Values from experiment

NaMn7O12 (Im-3, 40 atoms per cell, experimental cell quoted from J. Solid State Chem. 6) | measured | conventional cell volume 389.6 Å³, or 9.74 Å³ per atom
CuMn2InSe4 (I-42m, 16 atoms per cell, powder X-ray diffraction) | measured | conventional cell volume 390.8 Å³, or 24.43 Å³ per atom